Simulation summary

Compound	Symmetry	System	Method	Volume per atom [Å^3/atom]	measured
MgNiSn	P4/nmm	-	r2SCAN meta-GGA	18	-
BaSrMgWO₆	F-43m	at 5 GPa	DFT (PBEsol)	12	-
Co₂CuAl₃	P4/mmm	+1.5% biaxial strain in the (100) plane	r2SCAN meta-GGA	12	-
CaMgZn₁₇	R3m	-	r2SCAN meta-GGA	16	-
Li₂LaBiTe₄	P2/m	-	r2SCAN meta-GGA	31	-
ZrMo₄	I4/m	-	r2SCAN meta-GGA	17	-
Hf2NiSi2	C2/m	+2.4% biaxial strain in the (001) plane	PET-OMat-S (machine-learned potential)	16	-
CsCuGeSe₃	P222₁	-	HSE06 hybrid DFT	27	-
Y₄Ag₃Zn	P4/mmm	+1% biaxial strain in the (001) plane	PET-MAD-S 1.6 (machine-learned potential)	24	-
BaInN	P4/nmm	-	PET-MAD-S 1.6 (machine-learned potential)	24	-
AgAsSe₂	R-3m	-	rVV10	23	volume 22.54 Å³/atom (diffraction)
Fe₆GaTe₂	Cmcm	-	r2SCAN meta-GGA	17	-
Sc₃NiCu₂	Cmmm	at 8 GPa	r2SCAN meta-GGA	15	-
Rb₂Tm₂NpSe₆	C2/m	-	r2SCAN+rVV10	32	-
Zr2Ni7	C2/m	-	DFT (PBEsol)	12	volume 12.76 Å³/atom (diffraction)
La0.5Y0.5VO4	I41/amd	random alloy	r2SCAN meta-GGA	14	-
Na₂MnSn₂S₆	C2/m	-	r2SCAN meta-GGA	22	-
Ba₃Lu₄O₉	R3	-	r2SCAN meta-GGA	16	volume 16.24 Å³/atom (diffraction)
Cs₂AgPmI₆	P-3m1	-	r2SCAN+rVV10	43	-
V₂O₃F	C2	-	r2SCAN+U	10	-
AgIn₂NiBi₂	F222	-	mBEEF	22	-
Rb6MnTe4	P63mc	-	r2SCAN+rVV10	43	-
BaIBr	Pnma	-	DFT (PBEsol)	36	-
In₂AlGaN₃As	Pm	-	r2SCAN meta-GGA	16	-
ZrCrAs₂	P-3m1	-	r2SCAN meta-GGA	19	-
Fe₄GaZn	P-1	-	MACE-MPA-0 (machine-learned potential)	13	-
BaCdO₂	P3₁21	-	SevenNet-0 (machine-learned potential)	21	BaCdO2 (Pnma): volume 16.86 Å³/atom (diffraction)
Tb₃CuSiSe₇	P6₃	-	r2SCAN meta-GGA	23	-
LaNi₂SnN	Cmcm	-	r2SCAN meta-GGA	16	-
As₁₆O₄₁	P1	-	r2SCAN meta-GGA	12	-
Ti₆Nb₃NiPd₂	Cmmm	-	OFR2	16	-
Ti₄NiC₂	I4/mmm	-	r2SCAN meta-GGA	12	-